Calculated properties

According to HSE06, a (010)-oriented strontium zirconium selenide surface (space group Pnma) (5.9 Å film) has a calculated lowest direct bandgap of 2.351 eV. At the HSE06 level, the (11-20) surface of CaZnPH (space group R-3m) (6.0 Å film) shows a calculated lowest direct bandgap of 2.006 eV. In the lab, unstrained TeO2 (alpha-TeO2 (paratellurite), P41212) shows a smallest direct gap of 3.79 eV (powder, diffuse reflectance spectroscopy). According to r2SCAN, tellurium(IV) oxide (space group Ima2) (+3% shear strain between [001] and [100]) has a calculated lowest direct bandgap of 3.274 eV. At the HSE06 level, RbBrF2 (space group P63/mmc) (-1% biaxial strain in the (0001) plane) shows a calculated lowest direct bandgap of 4.574 eV, an energy difference ΔE with respect to the unstrained lattice of 0.310 meV/atom and a direction-averaged in-plane stress σ_ip (positive for tension) of -0.183 GPa. At the HSE06 level, Ag4Cl3Br (space group I-42m) shows a calculated lowest direct bandgap of 2.631 eV. According to HSE06, spinel cadmium aluminum oxide (space group Fd-3m) has a calculated lowest direct bandgap of 4.516 eV. According to r2SCAN, SrCaBi2O6 (space group R3) has a calculated lowest direct bandgap of 2.681 eV. At the HSE06+D3 level, C2H4N2Se2 (space group P21/c) shows a calculated lowest direct bandgap of 2.745 eV and a harmonic mean of the directional hole effective masses of 1.270 m0.